DFT results

Within r2SCAN, Ag13Zn3 in Amm2 is found to have an electronic DOS at the Fermi energy of 0.26 per eV per atom.
Ca2Pt3Sb in R-3m was studied in r2SCAN, where its bulk resistivity times mean free path along the axis where the product is largest equals 20.5 ×10⁻¹⁶ Ω m².
CrMnS4Zn in Imma was studied in r2SCAN, where its vib. free energy (50 K) equals 42 meV/atom, its vib. free energy (100 K) equals 39 meV/atom, its vib. free energy (200 K) equals 26 meV/atom, its vib. free energy (298 K) equals 3 meV/atom, its vib. free energy (600 K) equals -109 meV/atom and its vib. free energy (1000 K) equals -315 meV/atom.
Within HSE06, the (100) surface plane of rock-salt sodium hydride (NaH termination above NaH, from the bulk band edges) is found to have a surface electron affinity χ of 0.15 eV.
FrNbS3 in Pnma was studied in r2SCAN+rVV10, where its NN Nb–S separation equals 2.21 Å and its NN Fr–S separation equals 3.58 Å.
Within r2SCAN, Sc4Co3In in P4/mmm (remark: metallic, and in good metals electrons carry most of the heat) is found to have a bulk-to-shear modulus ratio of 1.49, a longitudinal sound velocity of 5.53 km/s, a shear sound velocity of 3.29 km/s, an average acoustic velocity of 3.64 km/s, a characteristic Debye temperature Θ of 419 K and a κL,min of 1.0 W m-1 K-1.
BaNbO3 (100) [Pm-3m] grown on CdS (10-10) [P63mc] was studied in r2SCAN+rVV10, where its shortest interatomic distance across the interface equals 2.40 Å and its dipole potential step across the interface equals -2.27 eV.
SSb4Y5 in I4/m was studied in r2SCAN+rVV10, where its volume-specific absorption cross-section σ_abs/V of a small sphere in H₂O (400–700 nm) equals 12 μm²/μm³ and its volume-specific absorption cross-section σ_abs/V of a small sphere in H₂O (700–1350 nm) equals 4.9 μm²/μm³.
hexagonal La2O3 in P-3m1 was studied in r2SCAN+SOC, where its theoretical VBM–CBM gap equals 4.21 eV. In experiments on it, the band gap is 5.4 eV (single crystal, optical absorption edge).
Within r2SCAN+D3(BJ), ordered SnS1.5Se0.5 in P-1 is found to have a density of 4.783 g/cm³, an average nearest-neighbor distance of 2.592 Å, a unit cell dimension a of 7.068 Å, a unit-cell parameter b of 7.103 Å and a c-axis lattice parameter of 7.398 Å.
Within r2SCAN, N in place of Si at the interface of TiSi(010) on Si(110) (1.59×10¹⁴ per cm²) (remark: another sort of site lies lower; a nearly equal site gives another shift; an idealized interface; this method failed its lab check) is found to have an electron SBH of 0.66 eV and a p-type SBH of 0.12 eV.
Within r2SCAN+rVV10, the Co_Ga defect in AlCaGaS4 in C2/c (1 of 6 replaced) is found to have a theoretical widest DOS gap near the Fermi level EF of 0.576 eV and a theoretical occupied-unoccupied gap of 0.576 eV.
Within r2SCAN+U, CsMnCl3·2H2O in Pcca is found to have a DOS effective mass md* of the conduction band of 0.45 mₑ, a Nc at 300 K of 7.5e+18 cm⁻³, an energy separation to the next conduction band of the same spin of 0.18 eV, an effective mass of holes of 19 mₑ, a density of states effective mass of holes of 15 mₑ and a valence band effective density of states Nv at 300 K of 1.5e+21 cm⁻³.
Within r2SCAN with spin–orbit coupling, Sc3Fe7Cu2 in R-3m is found to have a spin part of the magnetisation of 1.00 T.
In2S2Te in I41md was studied in r2SCAN+rVV10, where its average volume per atom equals 31.0 Å3/atom.
Within r2SCAN, the (11-20) surface plane of Ba2LaO6Ru in R-3 (half a layer of O termination above O) is found to have an energy of filled surface states above the top of the valence band of 0.24 eV and a directionally averaged tensile surface stress of 0.4 N/m.